Computed values

crystal, symmetry, case, measured, method, remark, calculated bandgap energy [eV]
C20H16N2O2, P-1, -, -, hybrid DFT (HSE06), -, 2.99
KHfO(AsO4), #15, -, -, DFT (r2SCAN), -, 3.75
SnGeSe2, C2/m, +1% uniaxial strain along [0001], -, AM05, -, 0.00
ordered Hg0.5Mg0.5S0.75Te0.25, #99, -, -, r2SCAN-L, -, 0.00
intermetallic MgSn3, #194, -, -, DFT (r2SCAN), -, 0.00
ErYO2(CN2), #156, -, -, hybrid DFT (HSE06), 4f levels left out, 5.22
Rb2TeS4, #12, -, -, hybrid DFT (HSE06), -, 2.36
ordered Ca3Mg0.5Cd1.5Ga, #107, -, -, HSE03, -, 0.00
AlBN2, #160, under 6 GPa pressure, -, SCAN0, -, 5.57
NaIBr6, #148, -, -, r2SCAN0+SOC, -, 3.10
francium thallium bromide (FrTlBr2), #166, -, -, hybrid DFT (HSE06), -, 4.02
C6H9NO4, #19, -, -, hybrid DFT (HSE06), -, 6.10
CaCm2S4, #122, -, -, hybrid DFT (HSE06), -, 2.89
V5Sn, Cmmm, "(100) surface, 8.7 Å film", -, DFT (LDA), -, 0.00
Nb4ZnC2S, P-6m2, -, -, hybrid DFT (HSE06), -, 0.00
hexagonal yttrium indium oxide, #185, -, "band gap 3.8 eV (powder, diffuse reflectance edge)", PBE+D3, -, 2.14
Ni3PoO6, #146, -, -, hybrid DFT (HSE06), -, 1.28
AlInGaBAs4, #6, under 1.5 GPa pressure, -, r2SCAN+D3(BJ)-ATM, -, 0.59
intermetallic Co4Ag3, #166, -0.75% [11-20] uniaxial strain, -, DFT (r2SCAN), -, 0.00
Rb2AmP4O12, #82, -, -, hybrid DFT (HSE06), -, 2.05
Tl2SrF8, C2/m, -, -, hybrid DFT (HSE06), -, 4.29
intermetallic Sr2Zn3Al5, #115, -, -, hybrid DFT (HSE06), -, 0.00
FrKAg2Te2, P-3m1, -, -, LDA (VWN), -, 0.21
ordered Mg0.5Zn0.5BeS2, #111, (001)-plane biaxial strain: -1%, -, DFT (LDA), -, 3.11
manganese gallium selenide (Mn2Ga2Se5), #164, -, -, hybrid DFT (HSE06), -, 0.73
Hf3Ti4TaN8, R-3m, -, -, DFT (r2SCAN), -, 0.00
strontium lutetium silver sulfide (SrLuAgS3), #12, -, -, hybrid DFT (HSE06), -, 1.82
SrCuUS4, P21/m, -, -, hybrid DFT (HSE06), -, 0.63
In2SnS, I-42d, -, -, GW (G₀W₀@HSE06), -, 0.33
chromium molybdenum oxide (CrMoO4), #15, -, -, r2SCAN+U, -, 0.95
Ag2Cu5, R-3m, -, -, hybrid DFT (HSE06), -, 0.00
A15 V3Au, #223, -2% [110] uniaxial strain, "unstrained V3Au (A15, Pm-3n): band gap 0 eV (a metal, no gap)", MS-B86bl, -, 0.00